First-principles data

crystal & symmetry & case & method & remark & result & observed \\
\hline
α-molybdenum diboride & - & - & HSE06 hybrid DFT & - & calculated band gap 0.0 eV & band gap = 0 eV (hexagonal, metallic, no gap) \\
Mg4CdSe5 & P3m1 & electrons & r2SCAN+SOC & - & maximum PF/τ at room temperature 1.6 ×10¹⁰ W/(m K² s); maximum PF/τ at 600 K 3.2 ×10¹⁰ W/(m K² s); maximum PF/τ at 900 K 4.5 ×10¹⁰ W/(m K² s) & - \\
InGaN$_{2}$(100) [wurtzite (11-20)] on silicon(110) & - & - & r2SCAN+rVV10 & - & work of separation 2.48 J/m2; shortest film–substrate distance 1.74 Å; interface dipole potential step ΔV -1.05 eV & - \\
tetragonal NiSeS & I4/m, tetragonal & - & r2SCAN+rVV10 & - & formation energy -0.2 eV atom⁻¹ & - \\
hexagonal SnKSb & P6$_{3}$mc, hexagonal & - & r2SCAN+rVV10 and r2SCAN & - & Tr(ε$_{∞}$)/3 9.82 & - \\
orthorhombic FeVB & Cmcm, orthorhombic & - & r2SCAN meta-GGA & - & formation energy -0.6 eV atom⁻¹ & - \\
tantalum(110) on NdSF(001) & - & - & r2SCAN+rVV10 & - & shortest film–substrate distance 2.50 Å; interface dipole potential step ΔV 0.32 eV & - \\
monoclinic VMnCa$_{2}$O$_{6}$(010) slab & P2$_{1}$/m, monoclinic & terminated by Ca$_{2}$O$_{2}$ over 2 O and, on the other side, terminated by 2 O over MnV & r2SCAN+U & - & mean surface excess energy per unit area 1.11 J/m2; filled surface-state level above E$_{v}$ 0.26 eV; average of the principal surface stresses (mean of both faces, tension positive) 1.2 N/m & - \\
orthorhombic V$_{2}$NbHfC$_{4}$ & Cmmm, orthorhombic & - & PET-MAD-S 1.6 (machine-learned potential) & without LO-TO splitting & top zone-centre optical mode 783 cm-1 & - \\
monoclinic LaAsP & P2$_{1}$/c, monoclinic & - & r2SCAN meta-GGA & - & E above hull 29 meV/atom; cohesive energy 4.63 eV atom⁻¹; density 5.59 g/cm3 & - \\
monoclinic W$_{2}$SeS$_{3}$ & Pm, monoclinic & - & GW (G₀W₀@r2SCAN) & - & calculated E$_{g}$ (direct) 2.13 eV; quasiparticle residue at the top of the valence band 0.76; renormalisation factor Z at the conduction-band minimum 0.77; calculated SOC-corrected band gap 1.40 eV; calculated smallest same-k valence-to-conduction gap with SOC 1.81 eV & - \\
monoclinic LuLi$_{3}$I$_{6}$ & C2, monoclinic & - & HSE06 hybrid DFT & - & calculated band gap 4.3 eV & - \\
Ta2MoTe2S4 & P3m1 & - & r2SCAN+rVV10 & - & Ta-site μ$_{spin}$ magnitude (incl. SOC) 0.27 μB; total spin moment M$_{spin}$ with spin–orbit coupling (SOC) 1.17 μB per formula unit & - \\
rhombohedral Al$_{3}$Pt$_{4}$La & R-3m, rhombohedral & (11-20) in-plane biaxial strain of +2.25% & DFT (PBEsol) & - & lowest q = 0 optical phonon frequency ν$_{opt}$ (minus sign if imaginary) 60.37 cm-1 & - \\
monoclinic nitrosyl bromide & P2$_{1}$/c, monoclinic & - & r2SCAN+rVV10 shifted to the HSE06 gap & - & calculated absorption onset energy minus bandgap 0.08 eV; photon energy at which the direct absorption coefficient reaches 10 μm⁻¹ 2.47 eV; α$_{dir}$(589 nm) 0.00 per μm; η$_{max}$ of an ideal 0.5 μm thick solar cell (direct transitions only) 13.5 % & - \\
cubic InTi$_{3}$B & Pm-3m, cubic & - & DFT (PBEsol) & - & lowest q = 0 optical phonon frequency ν$_{opt}$ (minus sign if imaginary) 151.5 cm-1 & - \\
L21 GaFeCo$_{2}$ & - & - & BEEF-vdW & - & total magnetic moment per atom 1.3 μB/atom & saturation moment per atom = 1.26 μB \\
orthorhombic NpZnO$_{4}$ & Cmmm, orthorhombic & - & r2SCAN meta-GGA & - & conduction-band effective mass 3.50 m_e & - \\
Hf2ZrNi4Si4 & Immm & - & vdW-DF-cx & - & mean density of states in a window of roughly ±0.4 eV centred on E$_{F}$ 0.379 states/eV per atom & - \\
orthorhombic barium chromate(VI) & Pnma, orthorhombic & single point on the r2SCAN geometry & B3LYP & - & calculated band gap 4.7 eV & band gap = 2.6 eV \\
tetragonal Ti$_{2}$Ba$_{3}$O$_{7}$ & I4/mmm, tetragonal & p-type transport & r2SCAN+SOC & - & S at carrier concentration 1e+18 cm⁻³ and T = 300 K 810 μV K⁻¹; S at carrier concentration 1e+19 cm⁻³ and T = 300 K 612 μV K⁻¹; S at carrier concentration 1e+20 cm⁻³ and T = 300 K 413 μV K⁻¹; S at carrier concentration 1e+21 cm⁻³ and T = 300 K 215 μV K⁻¹ & - \\
Th3P4-type La$_{3}$S$_{4}$ & - & - & r2SCAN meta-GGA & - & energy required to separate the solid into free neutral atoms 5.84 eV atom⁻¹ & cohesive energy = 971.2 kcal/mol \\
rhombohedral PaMn$_{4}$HgS$_{8}$ & R3m, rhombohedral & - & r2SCAN meta-GGA & - & shortest Mn–S distance 2.42 Å; shortest Hg–S distance 2.44 Å; shortest Pa–S distance 2.65 Å & - \\
hexagonal cesium lead fluorocarbonate(0001) slab & P-6m2, hexagonal & terminated by CsF over PbCO$_{3}$, from the bulk band edges & HSE06 hybrid DFT & - & valence band maximum below the vacuum level 4.1 eV & - \\